hawleyite (cadmium sulfide), +1.5% strain applied along the [111] axis by QSGW -> calculated direct band gap 2.591 eV; vs lab value: unstrained CdS (sphalerite, F-43m): band gap = 2.42 eV (298 K)
NaNCO (R3m) by HSE -> calculated direct band gap 6.057 eV
wurtzite-derived zinc silicon nitride by HSE -> calculated direct band gap 5.168 eV
barium orthogermanate (Ba₂GeO₄) (I4/mmm) by HSE -> calculated direct band gap 4.561 eV
CuPS₃ (P4₂/mnm), +3.6% strain applied along the [001] axis by PBEsol+U -> calculated direct band gap 1.515 eV; vs lab value: unstrained CuPS3 (P42/mnm): band gap = 2.2 eV (298 K, UV-vis diffuse reflectance)
SrZn₂P₂ (P-3m1) by DFT-LDA -> calculated direct band gap 0.891 eV; vs lab value: smallest direct gap = 1.89 eV (powder, diffuse reflectance)
MgZnS₂ (P3m1), pressure: 4 GPa by B3LYP -> calculated direct band gap 4.188 eV
Cu₃TaS₃Te (R3m) by N12-SX -> calculated direct band gap 3.128 eV
Zn₂SSe (I-42d) by r²SCAN -> calculated direct band gap 2.240 eV
Cs₄KCuO₂S (P4/mmm) by WC -> calculated direct band gap 0.961 eV
germanium (Ge) (Cmcm) by HSE -> calculated direct band gap 0.803 eV
In₂ZrTiF₁₀ (C2/m) by r²SCAN -> calculated direct band gap 1.692 eV
In2GaAlAs3P (Cm), +2% biaxial strain in the (001) plane by DD-RSH-CAM -> calculated direct band gap 1.127 eV
SrZrO₂Te (P4mm) by TASK -> calculated direct band gap 2.565 eV
Pb4Cd2TeSSe4 (C2) by HSE -> calculated direct band gap 1.137 eV
cubic cesium titanium iodide by DD-RSH-CAM -> calculated direct band gap 2.929 eV